Simulation summary

In3MnRh4 (space group P4/mmm) | PBEsol | resistivity ρ at 300 K 6.8 micro-ohm cm
wendwilsonite (Ca2Mg(AsO4)2·2H2O) | r²SCAN | O 2p orbital occupancy per atom 5.1 | occupied O 2p band center relative to the valence band maximum -2.10 eV
PRbZn (space group P-6m2) | DSH | calculated smallest direct gap 1.573 eV
Sn3SrTe4 (space group Cmmm) | r2SCAN+rVV10 | a-axis electron effective mass 0.12 mₑ | electron effective mass along the c axis 0.14 mₑ | electron effective mass along b 0.27 mₑ
C14H12S6 (space group C2/c) | r2SCAN+rVV10 | stiffness matrix element C11 38.0 GPa | stiffness matrix element C12 2.9 GPa | stiffness matrix element C13 14.0 GPa | stiffness matrix element C22 19.0 GPa | stiffness matrix element C23 3.0 GPa | stiffness matrix element C33 26.3 GPa
CdCs6Pb6Tl6(11-20) surface (space group R-3) | r²SCAN | surface IP 1.93 eV
CaGePtSi2 (space group I4mm) | r²SCAN (remark: metallic, and in good metals electrons carry most of the heat) | electron thermal conductivity ke at 300 K (WF law) 25 W/(m K) | K/μ 2.44 | P-wave velocity VP 4.93 km/s | transverse wave speed cT 2.54 km/s | average sound velocity 2.84 km/s | Debye characteristic temperature 321 K | minimum lattice thermal conductivity κ_min 0.80 W/(m K)
Zn3AsP (space group P21/m) | HSE06 | calculated band gap 0.39 eV
CsCl-type LiPd | r²SCAN | imaginary dielectric function ε2 (interband only) at 3 eV 8.4 | imaginary dielectric function ε2 (interband only) at 5 eV 3.6
ordered Cd0.5Zn0.5SiAs2 (space group I-4) | HSE06 | calculated direct band gap 1.66 eV | ρ 4.86 g/cm3 | energy above the convex hull of competing phases 10 meV per atom
Al3Cu2Ni (space group P4/mmm) | r²SCAN | 400–700 nm absorption cross section per volume of a sphere in water in the small-particle limit 13 μm²/μm³ | 700–1350 nm absorption cross section per volume of a sphere in water in the small-particle limit 4.7 μm²/μm³
GaLa3Rh (space group C2/m) | r²SCAN | DOS at EF 0.76 per eV per atom
Cm2Br3 (space group C2/m) | r2SCAN+rVV10 | electron effective mass along b 2.9 mₑ | effective mass mn* for electrons 6° away from the c axis 6.9 mₑ | me* at 6° from the (100) plane normal 13 mₑ
hexagonal Zr (10-11)/SnSe (100) (Pnma) junction | r2SCAN+rVV10 (remark: this method failed a lab check: work of separation) | interfacial work of separation 2.65 J/m2
BaF6SnV (space group P1) | r2SCAN+U | V 3d orbital occupancy per atom 3.4 | occupied V 3d band center relative to the valence band maximum -0.84 eV | F 2p orbital occupancy per atom 5.7 | occupied F 2p band center relative to the valence band maximum -6.14 eV
BLa3O9W (space group P6_3) | r²SCAN | hull distance 0.0 meV per atom | cohesive energy 7.00 eV/atom | ρ 6.60 g/cm3 | formation energy per atom including spin-orbit coupling -3.312 eV/atom
BaCa2MgO8Si2 (space group P-3m1), p-type carriers | r2SCAN+SOC | thermopower S with 1e+18 carriers/cm³ at 300 K 654 μV/K | thermopower S with 1e+19 carriers/cm³ at 300 K 457 μV/K | thermopower S with 1e+20 carriers/cm³ at 300 K 264 μV/K | thermopower S with 1e+21 carriers/cm³ at 300 K 123 μV/K
CaScAg4 (space group Cmmm) | r²SCAN | imaginary dielectric function ε2 (interband only) at 0.5 eV 28 | imaginary dielectric function ε2 (interband only) at 0.75 eV 18 | imaginary dielectric function ε2 (interband only) at 1 eV 18 | imaginary dielectric function ε2 (interband only) at 1.25 eV 20 | imaginary dielectric function ε2 (interband only) at 1.5 eV 18 | imaginary dielectric function ε2 (interband only) at 2 eV 16
ordered Mg0.2Hg0.8Te(001) surface (space group I-4m2), outermost layer a half layer of Hg, subsurface Te and Mg, from the bulk band edges | r2SCAN+rVV10 | CBM depth below vacuum 5.07 eV
BiInSe3 (space group R3m) | r2SCAN+rVV10 | calculated direct band gap 1.08 eV | calculated Eg^SOC 0.52 eV; vs measured: BiInSe3 (alloy, R-3m): band gap = 0.85 eV (film, optical)
Sr3Fe2CoO9 (space group P-3m1), Ta substituting for Sr (site 1 of 2), 1 in 9 | PBEsol | substitution energy E_sub 1.33 eV
BiSiTe3 (space group P-31m), holes | r2SCAN+SOC (remark: The undoped crystal's own electrons and holes change the coefficient by 10 μV/K or more up to 10¹⁹ per cm³ at 600 K and up to 10¹⁹ at 900 K, and the second set's often at heavier doping and lower temperature too. Those values, of which some even have their sign reversed, hang on the gap, and on giving electrons and holes the same relaxation time. r2SCAN usually makes a gap too narrow. HSE06 gives these bands a gap of 0.34 eV) | thermopower S with 1e+18 carriers/cm³ at 600 K 28 μV/K | thermopower S with 1e+19 carriers/cm³ at 600 K 317 μV/K | thermopower S with 1e+20 carriers/cm³ at 600 K 186 μV/K | thermopower S with 1e+21 carriers/cm³ at 600 K 77 μV/K
LaS4Th3 (space group C2/m) | r²SCAN | mean atomic volume 23.9 Å3/atom
AcSnSbO6 (space group P-31c) | HSE06 | calculated band gap 4.77 eV
FeNiSb4 (space group P2/m) | r2SCAN+DMFT at 600 K with a fixed double counting, paramagnetic | DMFT-calculated electronic gap of the paramagnet 0.0 eV | largest single-axis instantaneous local moment from dynamical mean-field theory 1.74 Bohr magnetons | largest long-lived local moment along one axis in paramagnetic DMFT 0.68 Bohr magnetons
ordered CaPt2Ge0.5Si1.5 (space group P-4m2) | r²SCAN | mean Bader basin volume V_Bader of Ca 12.9 Å3 | mean Bader basin volume V_Bader of Pt 24.4 Å3 | mean Bader basin volume V_Bader of Ge 15.1 Å3 | mean Bader basin volume V_Bader of Si 12.8 Å3
sapphire (Al2O3), pair made of C replacing Al and Hf replacing Al | r²SCAN (remark: C_Al–Hf_Al(0) has rearranged away from the named sites) | binding energy for (C_Al–Hf_Al)⁰ from C_Al⁻¹ + Hf_Al⁺¹ (positive means attraction) 2.01 eV
orthorhombic S2Si, p-type carriers | HSE06+SOC | maximum PF/τ at 300 K 12 ×10¹⁰ W/(m K² s) | maximum PF/τ at 600 K 24 ×10¹⁰ W/(m K² s) | maximum PF/τ at 900 K 34 ×10¹⁰ W/(m K² s)
BiCdIO2 (space group P2_1/m) | r2SCAN+rVV10 shifted to the HSE06 gap | long-wavelength refractive index 2.29 | high-frequency dielectric constant 5.25 | index of refraction at 589 nm 2.40 | zero-frequency electronic birefringence Δn(0) 0.120 | birefringence Δn at 589 nm 0.139 | reciprocal dispersive power 15
O2SeY2 (space group P-3m1) | r²SCAN | ρ 5.54 g/cm3 | energy above the convex hull of competing phases -87 meV per atom | cohesive energy 6.71 eV/atom
B12Y (space group Fm-3m), temp. 300 K | r²SCAN | median phonon MFP for thermal transport 45 nm | median velocity of the phonons responsible for heat conduction 6.5 km/s | κ-weighted median phonon relaxation time 9.0 ps
MoReTi (space group Cmcm) | r²SCAN | product of resistivity and electron mean free path along the least favourable axis 18.3 ×10⁻¹⁶ Ω m²